DFT results

We ran HSE on orthorhombic Ba$_2$SiN$_2$ (#64) and found that its calculated VBM–CBM gap is 0.0 eV.
When rhombohedral ordered Si$_{0.75}$Ge$_{0.25}$O$_2$ (#148) is calculated with MS2, the calculated VBM–CBM gap is 3.2 eV.
We ran HSE on rhombohedral AuMg$_2$N (#166) and found that its calculated VBM–CBM gap is 0.0 eV.
We ran r2SCAN+D3(BJ) on monoclinic PbSn$_3$In$_4$Te$_4$ (#6) and found that its calculated VBM–CBM gap is 0.0 eV.
When C10H4Cl2N4Se4 (P21/c) (on the lattice of C10H4Cl2N4S4) is calculated with HSE06+D3, the calculated VBM–CBM gap is 2.1 eV.
When orthorhombic IrPtGe$_2$ (#26) is calculated with r²SCAN, the calculated VBM–CBM gap is 0.0 eV.
We ran HSE on triclinic C$_8$H$_{11}$NO$_3$S$_2$ (#2) and found that its calculated VBM–CBM gap is 3.6 eV.
When TlSO3F (Pnma, #62) is calculated with r²SCAN, the calculated VBM–CBM gap is 5.3 eV.
When monoclinic InAgCu (#9) is calculated with MS0, the calculated VBM–CBM gap is 0.0 eV.
We ran r²SCAN on monoclinic CuCaO$_2$ (#14) and found that its calculated VBM–CBM gap is 1.3 eV. In the lab, CuCaO2 (P4/mmm) shows a band gap of 1.5 eV.
When monoclinic Bi$_3$ScSe$_2$Te$_4$ (#6) is calculated with HSE06+D3(BJ), the calculated VBM–CBM gap is 1.0 eV.
We ran SCAN on CdSiSb2 (I-42d) and found that its calculated VBM–CBM gap is 0.4 eV.
When triclinic V$_6$Fe$_4$Mg$_3$O$_{24}$ (#2) is calculated with r2SCANh, the calculated VBM–CBM gap is 3.2 eV.
We ran HSE on monoclinic RuYF$_6$ (#12) and found that its calculated VBM–CBM gap is 2.6 eV.
When monoclinic Al$_2$Ga$_2$BP$_5$ (#8) is calculated with r²SCAN, the calculated VBM–CBM gap is 1.3 eV.
When orthorhombic ZnYTlSe$_3$ (#63) is calculated with HSE, the calculated VBM–CBM gap is 2.7 eV.
We ran r2SCANh on Sr-åkermanite (distrontium magnesium disilicate) and found that its calculated VBM–CBM gap is 6.1 eV. As measured, it has an optical gap of 7.0 eV (roughly, between 10 K and room temperature, from the excitation spectra of Eu²⁺).
We ran HSE on triclinic SnMn$_2$LiO$_6$ (#1) and found that its calculated VBM–CBM gap is 1.2 eV.
When Mg5TeSe4 (I-4m2) is calculated with HSE, the calculated VBM–CBM gap is 2.8 eV.
When monoclinic PbMg$_2$Se$_2$S (#12) is calculated with GGA-PBEsol, the calculated VBM–CBM gap is 1.0 eV.
When orthorhombic TaCd$_2$N$_3$ (#36) is calculated with r2SCANh, the calculated VBM–CBM gap is 2.2 eV.
When tetragonal ScInB$_2$As$_4$ (#121) is calculated with r²SCAN, the calculated VBM–CBM gap is 0.2 eV.
We ran r²SCAN on Sr2CaSn2 (C2/m) and found that its calculated VBM–CBM gap is 0.0 eV.
We ran DD-r2SCANH with spin-orbit coupling on Mg4Cd3ZnTe8 (P-4) and found that its calculated VBM–CBM gap is 2.8 eV.